Computed values

formula & symmetry & system & method & remark & result & observed \\
\hline
rhombohedral Tl$_3$Sc$_3$TiSe$_8$ & R$\bar{3}$m & - & r2SCAN+rVV10 & - & E above hull 21 meV/atom; cohesive energy (E$_{coh}$) 4.49 eV/atom; calculated density 6.00 g cm⁻³; SOC-corrected formation energy -1.375 eV/atom & - \\
B1 titanium carbide & - & -1.5% uniaxial strain along [001] & r2SCAN+rVV10 & - & mean atomic volume 10.0 Å³ per atom & unstrained TiC (Fm-3m): volume 10.13 Å³/atom (diffraction) \\
monoclinic NiV$_4$S$_8$ & C2/m & - & r2SCAN & - & calculated density 3.91 g cm⁻³; decomposition energy (negative if stable) 22 meV/atom; cohesive energy (E$_{coh}$) 4.64 eV/atom & - \\
cinnabar (HgS) & P3221 & +1.6% biaxial strain in the (11-20) plane, other dimensions held & HSE06+D3(BJ) & - & lowest optical phonon frequency at Γ (imaginary shown as negative) 32.27 cm^-1 & - \\
rhombohedral ScInO$_3$ & R$\bar{3}$ & - & G0W0@r2SCAN, with spin-orbit coupling where it matters, averaged at 300 K, over all directions & - & ⟨m$_h$*⟩ (G₀W₀) 2.35 m_e & - \\
half-Heusler yttrium platinum antimonide(110) & - & YPtSb-terminated, with YPtSb beneath, from the bulk band edges & HSE06 & - & surface electron affinity χ 2.95 eV & - \\
D024 TiNi$_3$(0001) & - & no spin & r2SCAN+rVV10 & - & surface energy γ 2.76 J m-2 & - \\
tetragonal Sc$_4$Mg$_3$Au & P4/mmm & - & r2SCAN & - & modulus of rigidity 33.8 GPa; tensile modulus 85.8 GPa; Poisson's ratio ν 0.27; calculated density 4.23 g cm⁻³; incompressibility K 60.8 GPa; universal elastic anisotropy (A$_U$) 2.2 & - \\
Pb2SeTe & Pmm2 & - & B3LYP & - & mean atomic volume 35.4 Å³ per atom & - \\
Y4Au3Sn & Pmm2 & - & r2SCAN & - & heat of formation -0.91 eV/atom & - \\
OsPr3I3 & P21/m, monoclinic & - & r2SCAN+rVV10 shifted to the HSE06 gap & 4f levels left out & theoretical onset–gap separation (E$_{onset}$ − E$_{gap}$) 0.05 eV; direct optical absorption onset E$_{onset}$ at 10 μm⁻¹ 0.54 eV; direct optical absorption coefficient α at λ = 589 nm 19 per μm; ideal solar cell efficiency for a 0.5 μm thick absorber with direct absorption only 9.8 % & - \\
rock-salt sodium fluoride & Fm$\bar{3}$m & - & revPBE & - & mean atomic volume 13.8 Å³ per atom & volume 12.44 Å³/atom (303 K, diffraction) \\
rhombohedral CaCo$_3$ & R$\bar{3}$m & - & r2SCAN & - & occupation n_3d per Co atom 7.8; mean energy of the filled cobalt 3d states measured from the Fermi level -2.55 eV & - \\
V6O13 & C2/m & - & PBEsol+DMFT at 600 K, paramagnetic & - & largest instantaneous local magnetic moment along one axis from DMFT 1.65 Bohr magnetons; max. long-lived local moment m$_z$ (DMFT, PM phase) 0.95 Bohr magnetons; DMFT band gap in the paramagnetic phase 0.0 eV & V6O13 (phase not stated): band gap 0.12 eV (100 K, insulating phase, approximate, angle-integrated photoemission gap, soft X-ray photoemission) \\
spinel Rb$_2$Hg(CN)$_4$ & - & - & r2SCAN+rVV10 & - & bulk modulus B$_0$ 17 GPa & - \\
LaCoPb & P4/nmm & - & WC & - & magnetic moment per atom 0.28 μB/atom & - \\